compound  space group  theory  calculated G0W0 band gap [eV]  lab value
weberite-type Ca2Sb2O7  -  G₀W₀@r²SCAN  4.56  optical gap = 4.5 eV (from a Tauc plot, at an unstated temperature, by diffuse reflectance, on a powder)
BeCd4Te5  I-4  G₀W₀@r²SCAN  2.22  -